Computed values

Calculations on VCr2CoAs3 (C2/m) with r²SCAN+rVV10 yield an average volume per atom of 15.2 Å³/atom. With r²SCAN+rVV10 with HSE06 band edges, we obtain for a gold monovacancy (VAu) in orthorhombic AuKSe (Cmcm, orthorhombic) (at the chemical potential limit most favorable to the defect) a defect formation energy of the +1 charge state for E$_F$ at the valence band edge of 0.47 eV, a defect formation energy of the 0 charge state for E$_F$ at the valence band edge of 0.84 eV and a defect formation energy of the -1 charge state for E$_F$ at the valence band edge of 1.37 eV. Calculations on monoclinic Sn$_2$Rh$_3$Sb$_2$ (P2$_1$/c, monoclinic) with r2SCAN yield a Sb 5s PDOS per atom integrated over occupied states of 1.6, an antimony 5s band centre (filled states only, Fermi level at zero) of -9.73 eV, a Sb 5p PDOS per atom integrated over occupied states of 3.1 and an antimony 5p band centre (filled states only, Fermi level at zero) of -3.51 eV. With r²SCAN with HSE06 band edges, we obtain for Mg2ZnN2 (I4/mmm) a p-type Fermi-level pinning energy relative to the valence band maximum of 0.27 eV and an E$_C$ − E$_F$ at the n-type dopability limit of -0.82 eV. With r2SCAN, we obtain for monoclinic Al$_9$Ni$_3$Sc$_2$ (C2/c, monoclinic) a net magnetization of 0.037 T and a spin polarization at the Fermi level of 26 %. With r2SCAN, we obtain for rhombohedral Al$_3$InN$_2$Sb$_2$ (R3m, rhombohedral) a density ρ of 4.801 g cm⁻³, a mean distance to the closest neighbouring atom of 2.166 angstrom, an a of 3.815 angstrom, a lattice constant c of 38.46 angstrom and an avg. NN distance at the N site (4 neighbors) of 2.165 angstrom. Calculations on a random substitutional alloy of Cu$_2$CdGeTe$_{1.5}$Se$_{2.5}$ (I$\bar{4}$2m, tetragonal) with r²SCAN+rVV10 yield a mixing energy of 13.8 meV atom⁻¹, an interaction parameter of mixing Ω$_{mix}$ of 0.117 eV per shared site, a density ρ of 5.89 g cm⁻³ and a relative volume deviation from Vegard's law of 0.0 %. Calculations on tetragonal AlZn$_2$CuSe$_4$ (I$\bar{4}$2m, tetragonal) with HSE06 yield a computed band-gap energy of 2.25 eV. With r2SCAN, we obtain for the (11-20) surface of Cu2GaAlO4 (P-3m1) (ending in Cu2GaAlO4 over Cu2GaAlO4, from the bulk band edges) a surface electron affinity of 3.08 eV. With r²SCAN shifted to the HSE06 gap, we obtain for tetragonal PtLi$_2$H$_4$ (I4/mmm, tetragonal) a long-wavelength refractive index of 2.13, an optical permittivity ε$_{opt}$ of 4.55, a refractive index n (λ = 589 nm) of 2.24, a birefringence Δn at long wavelengths of 0.014, a birefringence at a wavelength of 589 nm of 0.076 and a constringence of 14. Calculations on the (100) face of tetragonal CrLa$_3$N$_5$ (I4/mcm, tetragonal) (outermost layer La, subsurface 2 N, from the bulk band edges) with r2SCAN (remark: The ionisation energy lies outside the usual range, so it may be wrong) yield a surface electron affinity of 1.04 eV. Calculations on tetragonal TcBaO$_4$ (I4$_1$/a, tetragonal) with r2SCAN yield an avg. Bader charge (Ba) of 1.69 e, an avg. Bader charge (Tc) of 2.41 e and an avg. Bader charge (O) of -1.02 e. With r²SCAN+rVV10 with HSE06 band edges, we obtain for Cu(100) on top of SrTiO$_3$(100) (remark: this method failed a lab check: a barrier's change between two metals on one substrate) a Schottky barrier height for electrons of 0.182 eV and a Schottky barrier height for holes of 3.15 eV. With r²SCAN shifted to the HSE06 gap, we obtain for LaGaF6 (R-3m) an E$_{onset}$ (direct absorption, α = 1/μm) of 9.00 eV, a computed E$_{onset}$ − E$_g$ of 0.35 eV, an E$_{onset}$ (direct absorption, α = 10/μm) of 9.42 eV, a direct optical absorption coefficient α at λ = 589 nm of 0.00 per μm and an ideal solar cell efficiency for a 0.5 μm thick absorber with direct absorption only of 0.0 %. With r2SCAN, we obtain for the (110) surface of BeSi4S9 (P42/mnm) a surface energy γ of 0.16 J/m2. Calculations on orthorhombic CoFe$_2$Si (Immm, orthorhombic) with r2SCAN yield a mean atoms-in-molecules (AIM) basin volume for Fe of 10.5 Å³, a mean atoms-in-molecules (AIM) basin volume for Co of 11.3 Å³ and a mean atoms-in-molecules (AIM) basin volume for Si of 12.2 Å³. With HSE06, we obtain for Ba vacancy in BaCaMgAsP (Cmc21) a (0/1−) level relative to the valence band maximum of 0.02 eV, a (0/1−) level's depth below the conduction band minimum of 1.29 eV, a (1−/2−) level relative to the valence band maximum of 0.09 eV and a (1−/2−) level's depth below the conduction band minimum of 1.22 eV. With r2SCAN, we obtain for trigonal Pd$_2$MgThGe$_2$ (P$\bar{3}$m1, trigonal) a d$_{NN}$(Pd–Ge) of 2.53 angstrom, a d$_{NN}$(Mg–Pd) of 2.79 angstrom and a d$_{NN}$(Th–Ge) of 3.13 angstrom. In the lab, AuY (Pm-3m) shows a volume of 22.54 Å³/atom (diffraction). With PBE0, we obtain for B2 AuY an average volume per atom of 23.2 Å³/atom. With r2SCAN, we obtain for ScHf2ZrAs4 (P2/m) a density of states at the Fermi level of 0.42 per eV per atom. With r2SCAN, we obtain for FeCuSb2 (P-3m1) an average volume per atom of 19.3 Å³/atom. Calculations on rhombohedral PdRhZr$_6$ (R$\bar{3}$, rhombohedral) with r2SCAN yield a Zr 4d PDOS per atom integrated over occupied states of 3.1, a zirconium 4d band centre (filled states only, Fermi level at zero) of -1.52 eV, a Rh 4d PDOS per atom integrated over occupied states of 8.2, a rhodium 4d band centre (filled states only, Fermi level at zero) of -2.79 eV, a Pd 4d PDOS per atom integrated over occupied states of 9.1 and a palladium 4d band centre (filled states only, Fermi level at zero) of -3.44 eV. With r²SCAN+rVV10, we obtain for orthorhombic Au$_2$CsSbSe$_4$ (I222, orthorhombic) a m$_e$* of 0.86 m0. With PBEsol, we obtain for monoclinic Al$_2$Ni$_3$Co (P2/m, monoclinic) a DOS near E$_F$ (about ±0.2 eV) of 0.823 states/eV per atom, a spin polarization P close to the Fermi level of -35.61 %, a shear modulus (VRH average) of 75.02 GPa, a polycrystalline Young's modulus (Hill) of 198.5 GPa, a maximum atom-resolved spin moment of 1.359 Bohr magnetons and a Poisson's ratio (Voigt–Reuss–Hill average) of 0.323. Calculations on BaAuIn2Sn (Imm2) with r2SCAN yield an ε$_2$ at 0.5 eV excluding the intraband (Drude) term of 73, an ε$_2$ at 0.75 eV excluding the intraband (Drude) term of 39, an ε$_2$ at 1 eV excluding the intraband (Drude) term of 27, an ε$_2$ at 1.25 eV excluding the intraband (Drude) term of 27, an ε$_2$ at 1.5 eV excluding the intraband (Drude) term of 20 and an ε$_2$ at 2 eV excluding the intraband (Drude) term of 17. Calculations on orthorhombic CrNa$_2$H$_5$ (Pnma, orthorhombic) with r2SCAN yield a ΔH$_f$ of -0.21 eV/atom. Calculations on 3R-NbS$_2$ with PBEsol+DMFT yield a maximum PM-phase persistent d-shell moment of 0.262 Bohr magnetons, a maximum instantaneous local moment of a d shell of 1.690 Bohr magnetons and a quasiparticle mass renormalization of 1.183. Calculations on tetragonal NiPtFeTi (P4mm, tetragonal) with MACE-MPA-0 (machine-learned potential) yield a ΔH$_f$ of -0.40 eV/atom. With r²SCAN+rVV10 shifted to the HSE06 gap, we obtain for orthorhombic Pb$_2$SrBaBr$_8$ (Pmmm, orthorhombic) an E$_{onset}$ (direct absorption, α = 1/μm) of 3.76 eV, a computed E$_{onset}$ − E$_g$ of 0.23 eV, an E$_{onset}$ (direct absorption, α = 10/μm) of 4.62 eV, a direct optical absorption coefficient α at λ = 589 nm of 0.00 per μm and an ideal solar cell efficiency for a 0.5 μm thick absorber with direct absorption only of 0.4 %. Calculations on holes in Hf2Pt2GaSb (I-42d) with r²SCAN + SOC (remark: The undoped crystal's own electrons and holes change the coefficient by 10 μV/K or more up to 10¹⁸ per cm³ at 900 K, and the second set's often at heavier doping and lower temperature too. Those values hang on the gap, and on giving electrons and holes the same relaxation time. HSE06 gives these bands a gap of 1.20 eV) yield a Seebeck coefficient S at T = 900 K and doping concentration 1e+18 cm⁻³ of 481 μV/K, a Seebeck coefficient S at T = 900 K and doping concentration 1e+19 cm⁻³ of 483 μV/K, a Seebeck coefficient S at T = 900 K and doping concentration 1e+20 cm⁻³ of 290 μV/K and a Seebeck coefficient S at T = 900 K and doping concentration 1e+21 cm⁻³ of 116 μV/K. Calculations on the (10$\bar{1}$1) face of rhombohedral Hf$_4$ScN$_5$ (R$\bar{3}$m, rhombohedral) (outermost layer half a layer of Sc, subsurface N) with r2SCAN yield an average surface stress (f$_{xx}$ + f$_{yy}$)/2 (positive in tension) of 0.4 N/m. With r²SCAN shifted to the HSE06 gap, we obtain for triclinic MnNpO$_6$H$_2$ (P$\bar{1}$, triclinic) a computed E$_{onset}$ − E$_g$ of 0.13 eV, an E$_{onset}$ (direct absorption, α = 10/μm) of 2.70 eV, a direct optical absorption coefficient α at λ = 589 nm of 0.00 per μm and an ideal solar cell efficiency for a 0.5 μm thick absorber with direct absorption only of 16.5 %.